DFT results

Calculations on CaZnOS (space group P63mc, hexagonal) (uniaxial [11-20] strain of -0.75%) with DFT-PBEsol yield a minimum optical phonon frequency ω_min at the Γ point (imaginary modes negative) of 68.17 cm⁻¹, an average high-frequency dielectric constant of 4.937 and a mean long-wavelength refractive index of 2.222.
With DFT-r2SCAN, we obtain for epsilon-Bi2O3 (space group Pccn, orthorhombic) a frequency-pressure slope of the highest phonon mode of 0.6 cm-1/GPa, a mode Grüneisen parameter of the highest-frequency phonon of 0.02, a lowest Grüneisen parameter among modes from 50 cm-1 upward of -0.22 and an elastic bulk modulus of 22 GPa. As measured, Bi2O3 (alpha, monoclinic, P21/c) has a bulk modulus of 85.4 GPa (powder, 300 K, high-pressure synchrotron XRD).
Calculations on RbKAu2SeS (space group Amm2, orthorhombic) (biaxially strained by +1% in the (001) plane, cell otherwise fixed) with DFT-PBEsol yield a minimum optical phonon frequency ω_min at the Γ point (imaginary modes negative) of 20.41 cm⁻¹, an average high-frequency dielectric constant of 4.761 and a mean long-wavelength refractive index of 2.182.
Calculations on ReOsAl (space group I4mm, tetragonal) with DFT-r2SCAN yield a ρ of 15.97 g/cm^3, a signed distance to the hull of all other phases (positive above) of 49 meV/atom, a cohesive energy of the solid of 6.72 eV atom⁻¹ and an electronic DOS g(EF) of 0.40 per eV per atom.